First-principles data

Compound; Space group; Theory; Remark; Result; expt.
Er3GaS6; Cmc2_1; HSE06 hybrid DFT; 4f levels left out; "calculated Eg (direct) 3.06 eV; calculated SOC-corrected band gap 3.02 eV"; band gap = 3.08 eV (powder, optical absorption edge)
LiBa2AgB2S6; P21/c; HSE06 hybrid DFT; -; "calculated Eg (direct) 3.46 eV; mass density 3.49 g cm⁻³; decomposition energy ΔEd (compound minus competing phases) 27 meV per atom"; -